Task: estimate the rev-vdW-DF2 result for ZrSe2 (space group R-3m) (on the lattice of TiSe2).
Answer: calculated band gap 0.00 eV
In experiments on unstrained ZrSe2 (P-3m1), the band gap is 1.18 eV.

Task: estimate the DFT-HSE06 result for AgK2S4Ta (space group Fddd).
Answer: calculated band gap 3.41 eV

Q: What does DFT-r2SCAN give for B5Ba2Ru3 (space group C2)?
A: The calculated band gap is 0.00 eV.

Q: What does WC give for CrRu3 (space group Pm-3m) (lattice fixed to that of CrCo3)?
A: The calculated band gap is 0.00 eV.